Computed values

crystal, space group, case, functional, computed band gap [eV], lab value
WSe2, P63/mmc, start: r²SCAN, GW (G0W0@r2SCAN), 1.20, band gap 1.2 eV (layer-type)
NiZn2, Cmcm, -, DFT (r2SCAN), 0.00, -
NiPtAl2, P4/mmm, +4.5% shear strain between [100] and [001], vdW-DF2, 0.00, -
Mg3HgSe2Te2, P3m1, -, HSE12, 1.72, -
LaZn4, Cmcm, "(100) surface, film 9.4 angstroms in thickness", DFT (r2SCAN), 0.00, -
ZnTe, Cmcm, -, hybrid DFT (HSE06), 0.00, ZnTe (F-43m): band gap 2.26 eV
K4CdBi2, C222_1, -, r2SCAN+rVV10, 0.79, -
Fr2CuAsCl6, Fm-3m, -, hybrid DFT (HSE06), 1.54, -
In4SnS8, R3m, -, hybrid DFT (HSE06), 1.33, In4SnS8 (Fd-3m): band gap 2.0 eV (approximate)
LiPSeS2, C2/m, -, hybrid DFT (HSE06), 2.35, -
SrLuAgTe3, Cmcm, -, an optimally tuned hybrid with spin-orbit coupling, 1.52, -
Zr4O, R-3m, -, DFT (r2SCAN), 0.00, -
MnAg3Zn12, P4/mmm, -, DFT (r2SCAN), 0.00, -
Sc3InAl2N6, Amm2, "ε_[010] = -1.2%, uniaxial", hybrid DFT (HSE06), 1.73, -
Pd2InO4, I4_1/a, -, hybrid DFT (HSE06), 0.00, -
KH, Pm-3m, on the lattice of RbH, hybrid DFT (HSE06), 2.93, -